1. AcHI [R3̄m]: r²SCAN+rVV10 interband contribution to ε_2 at 0.5 eV 4.1, interband contribution to ε_2 at 0.75 eV 4.5, interband contribution to ε_2 at 1 eV 3.8, interband contribution to ε_2 at 1.25 eV 3.5, interband contribution to ε_2 at 1.5 eV 5.0, interband contribution to ε_2 at 2 eV 14
2. BiTl₅Se₄ [C2/m]: r²SCAN+rVV10 shifted to the HSE06 gap RI (long-wavelength limit) 3.74, optical dielectric constant 14.0, 589 nm refractive index 4.93, long-wavelength Δn 0.033, birefringence (λ = 589 nm) 0.363, direct-transition absorption onset at α = 1 × 10⁴ cm⁻¹ 1.03 eV
3. pyrochlore In₂Si₂O₇, (110) surface, outermost layer half a layer of InSi, subsurface 2 O, from the bulk band edges: r²SCAN E_vac − E_VBM 6.38 eV
4. CdBe3SeTe3 [Amm2]: PBEsol+D3(BJ) v_t (polycrystal) 2.346 km/s, elastic Debye temperature θ_D 275.4 K
5. Ni₃IrY₂ [R3̄m]: vdW-DF-C09 electronic density of states near the Fermi level (within about 0.2 eV) 0.904 states/eV per atom
6. CaScIrO6 [P-31c]: r²SCAN calculated band gap including spin-orbit coupling 0.00 eV
7. K₇TaS₆O₂₄ [R3̄]: r²SCAN ΔE_f -1.99 eV atom⁻¹
8. melt-quenched amorphous Sn₀.₃₁In₀.₃Ga₀.₂₂W₀.₁₇O₁.₉₁: r²SCAN+rVV10 (remark: a learned potential made the glass) harmonic vibrational heat capacity per unit mass at 500 K 0.434 J/(g K), harmonic vibrational heat capacity per unit mass at 600 K 0.449 J/(g K)
9. NiCoFeV [Pmmm]: r²SCAN + SOC μ_orb of Co (spins ∥ b) 0.048 μB, μ_orb of Ni (spins ∥ b) 0.000 μB
10. Au₃AgCa₄ [Pmm2]: r²SCAN average Bader volume of Ca 15.0 Å^3, average Bader volume of Ag 34.4 Å^3, average Bader volume of Au 36.6 Å^3
11. Nb₂Se₃ [C2/m]: r²SCAN+rVV10 Fermi-level DOS projected onto Nb 4d orbitals (per eV per Nb atom) 0.29, Fermi-level DOS projected onto Se 4p orbitals (per eV per Se atom) 0.064
12. InPdTe₄ [C2/c], orbitals: In Pd Te: r²SCAN+rVV10 ratio of In s PDOS to total DOS at E_F (freestanding layer) 1 %, relative In p orbital weight at the Fermi energy of a free-standing single layer 2 %, ratio of Pd s PDOS to total DOS at E_F (freestanding layer) 0.00 %, monolayer Pd(d) PDOS fraction at E_F 3 %, ratio of Te s PDOS to total DOS at E_F (freestanding layer) 1 %, relative Te p orbital weight at the Fermi energy of a free-standing single layer 91 %
13. SnNi₃ [P6₃/mmc]: r²SCAN density of states at the Fermi level 0.51 per eV per atom
14. Sr8RhAu2 [C2/m]: r²SCAN (remark: metallic, and in good metals electrons carry most of the heat) K/G 2.30, longitudinal acoustic velocity 2.85 km/s, transverse speed of sound 1.49 km/s, average speed of sound 1.67 km/s, characteristic Debye temperature Θ 144 K, κ_min 0.27 W m-1 K-1
15. TmNa₃I₆ [C2]: HSE (remark: 4f levels left out) calculated direct band gap 4.50 eV, calculated band gap including spin-orbit coupling 4.09 eV, calculated direct band gap with SOC 4.32 eV
16. RhSnSb [P21/c]: r²SCAN resistivity–mean free path product along the worst axis 27.4 ×10⁻¹⁶ Ω m²
17. GaSr₂Si [Amm2]: r²SCAN Fermi-level DOS projected onto Sr 4d orbitals (per eV per Sr atom) 0.35, Fermi-level DOS projected onto Ga 4s orbitals (per eV per Ga atom) 0.010, Fermi-level DOS projected onto Ga 4p orbitals (per eV per Ga atom) 0.52, Fermi-level DOS projected onto Si 3p orbitals (per eV per Si atom) 0.20
18. ScAgCaS₃ [P2₁/m], Sc-site vacancy (V_Sc), in the growth that favours it most: r²SCAN with HSE06 band edges (remark: further charges may be stable) energy of formation for net charge -3 with the electron chemical potential at the VBM 1.83 eV
19. rock-salt HfN [Fm-3m]: LDA C44 128.0 GPa, isotropic Poisson ratio (VRH) 0.259, v_L (polycrystal) 6.177 km/s, v_t (polycrystal) 3.523 km/s, elastic Debye temperature θ_D 521.7 K; vs lab value: C44 = 150 GPa (295 K, neutron scattering), Poisson's ratio = 0.25 (cubic), Debye temperature = 421 K (B1, calorimetric, computed per mole of metal atoms only, low-temperature specific heat)
20. WGe2 [I4/mmm], holes: r²SCAN + SOC (remark: The undoped crystal's own electrons and holes change the coefficient by 10 μV/K or more up to 10²¹ per cm³ at 300 K, up to 10²¹ at 600 K and up to 10²¹ at 900 K, and the second set's often at heavier doping and lower temperature too. Those values, of which some even have their sign reversed, hang on the overlap, and on giving electrons and holes the same relaxation time. HSE06 gives these bands no gap) thermopower at 600 K for a doping level of 1e+18 cm⁻³ -13 uV/K, thermopower at 600 K for a doping level of 1e+19 cm⁻³ -12 uV/K, thermopower at 600 K for a doping level of 1e+20 cm⁻³ -10 uV/K, thermopower at 600 K for a doping level of 1e+21 cm⁻³ 8 uV/K
21. MgHgSi2As4 [I-4]: r²SCANh calculated E_gap 1.64 eV
22. ZrVSi2O7 [C2], neutral O vacancy (site 3 of 4), 33-atom cell: GGA-PBEsol maximum host-atom displacement 0.273 Å
23. BaCaAuSb [F-43m]: r²SCAN and r²SCAN+rVV10 largest electro-optic tensor element r_ij 2.93 pm/V, largest EO figure of merit n³r 247 pm/V, largest electro-optic n³r normalised to the permittivity along the field 7.53 pm/V, refractive index 4.388
24. PbClF(001) covered by LaAsTe(001): r²SCAN+rVV10 separation work 0.593 J/m2, shortest distance across the interface 2.89 Å, interface dipole -0.572 eV
25. Ru₇Ta [P6̄m2]: r²SCAN coefficient of thermal expansion (CTE) in the a direction at 300 K 5.6 ppm/K, b-axis CTE at 300 K 5.6 ppm/K, linear thermal expansion coefficient along the c axis at 300 K 8.7 ppm/K
26. HfGdN₂ [R3̄m]: r²SCAN total magnetic moment per atom 1.76 μ_B/atom
27. Sb₄Te₃Se₃ [Pmc2₁]: r²SCAN r2SCAN electronic dielectric constant 17.17
28. a-Pd₀.₅Ni₀.₃₃P₀.₁₇: r²SCAN (remark: a learned potential made the glass) ρ 9.715 g/cm3, mean number of nearest neighbours 11.7, mean bond distance 2.626 Å, per-atom formation energy -0.238 eV atom⁻¹
29. Cu₂ZnSiSe₂.₅S₁.₅ [Pmn2₁], chemically disordered alloy: HSE band gap from the valence band maximum to the conduction band edge near k = (0, 0, 0.4) 2.35 eV
30. ReAg₃I₂Cl₆ [C2/m]: r²SCAN+rVV10 volume per atom 25.6 Å³ per atom
31. GdK₃F₆ [P2₁/c]: rVV10 total magnetic moment per atom 0.70 μ_B/atom
32. Ga₄Au₂Sr₃ [C2/m]: r²SCAN shear modulus of elasticity 17.3 GPa, E-modulus 45.1 GPa, Poisson's ratio ν 0.31, mass density 6.80 g/cm3, bulk modulus of elasticity 24.0 GPa, elastic anisotropy index Aᵁ 11